Calculated properties

[r²SCAN] Co4Ge6La (No. 121): nearest neighbours (Co–Ge) = 2.28 Å, nearest neighbours (La–Co) = 3.07 Å
[r²SCAN] Ta3Si2 (P4/mbm): spread of the superconducting gap over the Fermi surface in r2SCAN = 38 %, coherence length without defects in r2SCAN = 87 nm, London penetration depth without defects = 61 nm, product of λ and the phonons' mean square energy in r2SCAN = 294 meV², logarithmic mean energy of the phonons that couple in r2SCAN = 15.5 meV
[r²SCAN] O4SrTl2 (No. 62): volume = 14.5 Å³/atom; vs observed: volume 14.30 Å³/atom (diffraction)
[r2SCAN+U] F6MgNa2Ni (No. 14): mean Bader basin volume (Na) = 8.0 Å³, mean Bader basin volume (Mg) = 4.4 Å³, mean Bader basin volume (Ni) = 8.6 Å³, mean Bader basin volume (F) = 13.8 Å³
[r²SCAN] copper divanadate (No. 12): energy above hull = 15 meV/atom, cohesive energy = 5.24 eV/atom, density = 3.89 g/cm³; vs observed: Cu2V2O7 (β (ziesite), C2/c): density 3.86 g/cm³ (measured specific gravity, synthetic)
[SOGGA] Mn3Fe3Co2Ni2 (P4mm), -2.25% biaxial strain in the (001) plane (remark: doubtful): calculated band gap = 0.00 eV
[r2SCAN+U] C2LiMnO6 (No. 2), calculated at 300 K: median speed (heat carriers along the worst direction) = 2.2 km/s, median lifetime (heat carriers along the worst direction) = 3.4 ps
[r²SCAN] CaGa3LaOS6 (No. 4): largest Pockels coefficient = 1.68 pm/V, largest n3r = 19.1 pm/V, largest n3r over the permittivity along the field = 1.76 pm/V
[r²SCAN] CuO14P4Ru2 (No. 2): volume = 12.1 Å³/atom
[r2SCAN + spin-orbit coupling] Ca5Al2Sb6 (Pbam), holes (remark: The undoped crystal's own electrons and holes change the coefficient by 10 μV/K or more up to 10¹⁹ per cm³ at 600 K and up to 10²⁰ at 900 K, and the second set's often at heavier doping and lower temperature too. Those values hang on the gap, and on giving electrons and holes the same relaxation time. r2SCAN usually makes a gap too narrow. HSE06 gives these bands a gap of 0.55 eV): Seebeck coefficient at 600 K (doping 1e+18 per cm³) = 58 μV/K, Seebeck coefficient at 600 K (doping 1e+19 per cm³) = 300 μV/K, Seebeck coefficient at 600 K (doping 1e+20 per cm³) = 194 μV/K, Seebeck coefficient at 600 K (doping 1e+21 per cm³) = 23 μV/K
[PET-MAD-S 1.6 (machine-learned potential)] AuHf2Nb (No. 123): bulk modulus = 127 GPa
[r2SCAN+rVV10] BiCa2GaSb (No. 59): log moment slope with log volume = -0.02, hydrostatic bulk modulus = 42.0 GPa
[PET-MAD-S 1.6 (machine-learned potential)] LaAuGa2 (R-3m), -3% biaxial strain in the (0001) plane: energy relative to the unstrained cell = 24.83 meV/atom, mean in-plane stress, positive in tension = -6.223 GPa
[r²SCAN] RhBF6 (P-1): volume = 13.0 Å³/atom
[HSE06] Ba2O16Zr7 (No. 148), Cl-on-O substitution, on the 18f position with (x, y, z) = (0.01, 0.27, 0.96) (remark: further charges may be stable): transition level above valence band (+1/0) = 4.82 eV, transition level below conduction band (+1/0) = 0.61 eV
[r²SCAN] CrGe3Nd (No. 194) (remark: without LO-TO splitting): highest zone-center phonon frequency = 290 cm-1
[r²SCAN] Mg4Se2SnTe3 (No. 160), +2% (0001) biaxial strain, out-of-plane dimension fixed (remark: without LO-TO splitting): highest zone-center phonon frequency = 278 cm-1
[r²SCAN] Ac2HInS5 (No. 36): energy above hull = 0.0 meV/atom, cohesive energy = 4.65 eV/atom, density = 5.69 g/cm³, formation energy with spin-orbit coupling = -1.692 eV/atom
[r2SCAN+rVV10] hexagonal Hf(0001) covered by orthorhombic NiGe(001): work of separation = 4.10 J/m², shortest distance across = 2.60 Å, contact potential = 0.03 eV
[r²SCAN] cubic gallium monoarsenide, complex formed by a Si-on-Ga substitution and antisite As on the Ga sublattice: binding energy (positive if they attract) (As_Ga(+2) + Si_Ga(+1) → As_Ga–Si_Ga(+3)) = -0.53 eV, binding energy (positive if they attract) (As_Ga(+1) + Si_Ga(+1) → As_Ga–Si_Ga(+2)) = -0.22 eV, binding energy (positive if they attract) (As_Ga(0) + Si_Ga(+1) → As_Ga–Si_Ga(+1)) = 0.09 eV
[HSE06] Be2GeP4Sn (No. 82), (001) in-plane biaxial strain of -1%: lattice constant a = 5.231 Å, lattice constant c = 10.70 Å, density = 3.780 g/cm³, mean distance to the nearest neighbour = 2.225 Å, shortest distance from Be to its first shell of neighbours = 2.160 Å, longest distance from Be to its first shell of neighbours = 2.185 Å
[r²SCAN] Cu2Ni2Ti (No. 71): elastic constant (C11) = 194 GPa, elastic constant (C12) = 194 GPa, elastic constant (C13) = 132 GPa, elastic constant (C22) = 199 GPa, elastic constant (C23) = 142 GPa, elastic constant (C33) = 269 GPa
[PET-OMat-S (machine-learned potential)] Pb4S3Te (Pm), Sb substituting for Pb (site 1 of 4), 1 in 16 (remark: doubtful: it includes the strain energy of another functional's geometry): substitution energy = 0.95 eV
[r²SCAN] HfAuIn (F-43m): volume = 22.1 Å³/atom
[r2SCAN + spin-orbit coupling] I2SSb2Se (No. 6): valence spin splitting = 53 meV, valence spin splitting coefficient α = 0.43 eV Å, conduction spin splitting = 14 meV
[r²SCAN] Hf3TiO8 (P-1): energy above hull = 27 meV/atom, cohesive energy = 7.53 eV/atom, density = 8.84 g/cm³, formation energy with spin-orbit coupling = -3.652 eV/atom
[r²SCAN] Mg2Pd3Y (No. 123): calculated band gap = 0.00 eV
[r²SCAN] BaRh2SbSn (No. 129): field gradient Vzz (Sb) = -2.52 ×10²¹ V/m², field gradient's asymmetry (Sb) = 0.00, quadrupole coupling size (Sb) = 33.1 MHz, highest NQR line (Sb) = 9.92 MHz
[r2SCAN+rVV10 and HSE06] Fe2Rb4S5 (No. 2): electronic permittivity = 3.96, ionic permittivity = 3.99, refractive index = 1.99, birefringence = 0.294, reflectance below the gap = 0.110, electronic polarisability = 36.8 Å³ per formula unit
[r²SCAN] Al6Ni3Ru2(001) surface (No. 139), spin-unpolarized: work function = 2.95 eV
[PBE0] monoclinic zirconium(IV) oxide, complex formed by an interstitial H atom and a Hf-on-Zr substitution: transition level above valence band (+1/-1) = 4.39 eV
[r²SCAN] CrV2Zn (No. 123): reflectance (450 nm) = 56 %, reflectance (550 nm) = 59 %, reflectance (633 nm) = 63 %, reflectance (650 nm) = 63 %